DFT results

cubic BN / HSE06@PBE / computed minimum vertical band gap: 10.57 eV; vs measured: BN (hexagonal (layered), P63/mmc): smallest direct gap = 6.42 eV (film, 300 K, photocurrent excitation spectroscopy)
raspite-type PbWO₄ / r2SCAN meta-GGA / computed smallest direct band-gap energy Eg,dir: 3.14 eV; vs measured: optical gap = 3.75 eV (6 K, exciton band from reflectance with Kramers-Kronig analysis)
SrMo2O7 (Cmme) / r2SCAN meta-GGA / ΔEf: -2.4 eV atom⁻¹
monoclinic LiCo₅ (C2/m, no. 12) / r2SCAN meta-GGA / average volume per atom: 11 Å3/atom
monoclinic Sr₂HfReO₆ (P2₁/c, no. 14) / r2SCAN meta-GGA / ΔEf: -3.0 eV atom⁻¹
HgZnP (F-43m) / DFT-LDA / density of states within about 0.2 eV of the Fermi energy: 0.565 states/eV per atom / average electron speed at the Fermi level: 6.989 10⁵ m/s
scheelite-type BaWO₄ (I4₁/a, no. 88) / HSE06 hybrid DFT / computed E_gap: 6.3 eV
1000 nm Ga₁₉In₁₇N₃₆ layer (doping level 1E17/cm³) containing Hg impurities / VASP (PBE+U) / Et − Ev: 0.7167 eV / open-circuit photovoltage: 1.35 V
monoclinic PdZrCl₆ (C2/m, no. 12) / HSE06 hybrid DFT / computed E_gap: 2.6 eV
triclinic Ba₂CuPdO₄ (P1̄, no. 2) / r2SCAN meta-GGA / crystal density: 6.24 g/cm3 / energy above the convex hull of competing phases: 29 meV per atom / E_coh per atom: 4.74 eV atom⁻¹
rhombohedral KZn₄AsP₂ (R3̄m, no. 166) / GGA-PBEsol / average volume per atom: 20 Å3/atom
tetragonal Ba₂Ca₂Bi₂O (I4/mmm, no. 139) / HSE06 hybrid DFT / computed smallest direct band-gap energy Eg,dir: 0.86 eV
hexagonal RbBr (P6₃/mmc, no. 194) / r2SCAN+rVV10 / ΔEf: -1.9 eV atom⁻¹; vs measured: RbBr (Fm-3m): formation enthalpy = -389.2 kJ/mol, or -2.017 eV/atom (298 K, thermochemical table)
Cs3Mn2GeCl9 (P63/mmc) / r2SCAN+rVV10 / ΔEf: -1.9 eV atom⁻¹
NaCl-type LaSe / phonons alone in r2SCAN, at 300 K / electron mean free path λ (300 K): 5.8 nm
rhombohedral LiSr₃TaO₆ (R3̄c, no. 167) / HSE06 hybrid DFT / net magnetic moment μ: 0.0 μ_B/atom
LaRhPb (P-62m) / r2SCAN meta-GGA / bulk elastic modulus: 93 GPa
ScPt2 (Fd-3m) / PET-OMAD-S (machine-learned potential) / minimum optical phonon frequency ω_min at the Γ point (imaginary modes negative): -56.53 cm⁻¹
trigonal TaNbMo (P3m1, no. 156) / optB88-vdW / computed E_gap: 0.0 eV
Cs2Li5Zn2Cl11 (R3), compare: mixture / RPBE against the same mixture / E_RPBE(compound) − E_RPBE(competing-phase mixture): -7 meV per atom
wurtzite AlP (P63mc), on the lattice of GaP / GW (G₀W₀@PBE) / computed minimum vertical band gap: 3.266 eV; vs measured: unstrained AlP (zincblende, F-43m): smallest direct gap = 3.62 eV (300 K, excitonic gap, photoluminescence)
orthorhombic GaAl₂N₃ (C222, no. 21), ε_biax = +2% in the (100) plane / r2SCAN meta-GGA / computed minimum vertical band gap: 3.564 eV; vs measured: GaAl2N3 (alloy, P63mc): band gap = 4.87 eV (film, optical transmittance and reflectance)
tetragonal Ti₂RuCu (P4/mmm, no. 123) / GGA-PBEsol / average volume per atom: 14 Å3/atom
TaNbGe (P3m1) / GGA-PBEsol / density of states within about 0.2 eV of the Fermi energy: 0.522 states/eV per atom / average electron speed at the Fermi level: 4.382 10⁵ m/s / VRH shear modulus G: 38.46 GPa / VRH-averaged elastic modulus E: 107.2 GPa / C11: 210.9 GPa / C12: 127.4 GPa